Computed values

Q: What does GGA-PBEsol give for tetragonal Ga3NP2 in I-4m2, #119?
A: The atomic volume is 16.8 Å³/atom.

Task: estimate the r²SCAN result for SrAc2H4S2 in I4/mmm (at 600 K).
Answer: median heat-carrier MFP 23 nm, v_median of heat-carrying phonons 2.2 km s⁻¹ and median lifetime of the phonons responsible for heat conduction 9.8 ps

Q: What does r²SCAN give for hexagonal TaHfN2 in P63/mmc, #194?
A: The ΔH_f is -1.47 eV atom⁻¹.

Q: What does r²SCAN give for SrSn(PO4)2 in C2/c?
A: The wavenumber of the highest-lying longitudinal polar phonon is 1213 cm⁻¹.

Task: estimate the r²SCAN+rVV10 result for Cs2NiP2 in Cmcm.
Answer: electron m* (∥ a) 0.62 mₑ, electron effective mass m_e* along the c direction 0.79 mₑ and m_e* along b 0.88 mₑ

Task: estimate the GGA-PBEsol result for a neutral Ge interstitial in SnGe2Si2 in Imm2 (30-atom cell, from the pure elements).
Answer: defect formation enthalpy ΔH_f 2.56 eV

Q: What does r²SCAN+rVV10 with HSE06 band edges give for C2/m Ni3Sn4(001) on I-42m Cu2CdGeSe4(001) (remark: this method failed a lab check: a barrier's change between two metals on one substrate)?
A: The n-type Schottky barrier height is 0.00 eV and the p-type Schottky barrier height is 0.83 eV.

Q: What does r²SCAN give for monoclinic Cu6Ni5 in C2/m, #12?
A: The d_NN(Ni–Ni) is 2.43 Å, the distance between the nearest nickel and copper atoms is 2.46 Å and the d_NN(Cu–Cu) is 2.48 Å.

Q: What does r²SCAN with HSE06 band edges give for a Ca-site vacancy in brownmillerite-type dicalcium aluminate (remark: further charges may be stable)?
A: The number of unpaired spins in charge state -1 is 1 and the number of unpaired spins in charge state -2 is 0.00.

Q: What does LDA give for orthorhombic InAl2P2Bi in Imm2, #44 (at the lattice parameters of InAl2P2Sb) (remark: doubtful: the gap is so narrow that the bands may be crossed or inverted)?
A: The calculated band gap E_g is 0.05 eV.

Q: What does r²SCAN give for YAl7N8 in Cm?
A: The maximum longitudinal piezoelectric coefficient e_33* is 1.57 C/m², the max. longitudinal piezo coefficient d is 8.2 pC/N, the largest shear piezoelectric strain coefficient is 11.5 pC/N, the absolute value of the hydrostatic piezoelectric charge coefficient is 1.1 pC/N, the maximum longitudinal g coefficient is 76.4 mV m/N and the max. coupling kt² is 8.3 %.

Q: What does HSE give for monoclinic Sr2SiO4 (strontium orthosilicate) in P21/m, #11?
A: The calculated band gap E_g is 5.92 eV.

Task: estimate the r²SCAN result for orthorhombic NbHf3CN2 in Imm2, #44 (uniaxial strain ε = +0.5% along [001]).
Answer: atomic volume 13.2 Å³/atom

Q: What does CHGNet 0.3.0 (machine-learned potential) give for orthorhombic Al2Co3Ge2 in Immm, #71 (+0.5% biaxial strain parallel to (100))?
A: The frequency of the lowest Γ-point optical mode (negative values denote imaginary frequencies) is 56.56 cm⁻¹.

Q: What does vdW-DF2 give for monoclinic CdK3B5O10 in P21/c, #14?
A: The atomic volume is 14.4 Å³/atom.
Experimentally, it has a volume of 13.75 Å³/atom (296 K, diffraction).

Q: What does HSE give for triclinic C16H12Br2CuN2O2 in P-1, #2?
A: The largest sphere-integrated Cu moment magnitude is 0.70 Bohr magnetons.

Q: What does LDA give for monoclinic Pt2SnHfSe8 in P2/m, #10?
A: The atomic volume is 22.0 Å³/atom.

Q: What does r²SCAN give for Zr at the Te position in O-Te glass (33.3 at.% Te, balance O) (mean over sites, Fermi level at the valence band's top, against ω-Zr and trigonal Te) (remark: the same calculation in HSE06 failed its lab check; a learned potential made the glass)?
A: The E_f (q = +1) is -7.86 eV, the E_f (q = 0) is -7.59 eV and the E_f (q = -1) is -5.26 eV.

Task: estimate the HSE06 with spin–orbit coupling result for electrons in Bi2(SeO3)2(SeO4) in C2/c.
Answer: Seebeck coefficient S at T = 600 K and doping concentration 1e+18 cm⁻³ -738 μV/K, Seebeck coefficient S at T = 600 K and doping concentration 1e+19 cm⁻³ -540 μV/K, Seebeck coefficient S at T = 600 K and doping concentration 1e+20 cm⁻³ -342 μV/K and Seebeck coefficient S at T = 600 K and doping concentration 1e+21 cm⁻³ -153 μV/K

Q: What does r²SCAN give for a hexagonal ZnAuLa2Si2(11-20) slab in P-6m2, #187 (8.5 Å thick film)?
A: The surface energy per unit area is 1.28 J/m2.

Q: What does r²SCAN with hybrid band edges give for amorphous Ge0.6Al0.4O1.8 on GaN (remark: a learned potential made the glass; this method failed a lab check: barrier for electrons)?
A: The conduction-band offset ΔE_c (Ge0.6Al0.4O1.8 relative to GaN) is 1.449 eV.

Q: What does r²SCAN and r²SCAN+rVV10 give for Ag2SnSe2S in Cmc21?
A: The wavenumber of the highest-lying longitudinal polar phonon is 321 cm⁻¹.

Q: What does r²SCAN give for monoclinic AuSi15C16 in Cm, #8?
A: The calculated band gap E_g is 0.57 eV.

Task: estimate the MN15 result for MgAl2GeN4 in I-42m (+3% biaxial strain in the (100) plane).
Answer: calculated E_g (direct) 6.050 eV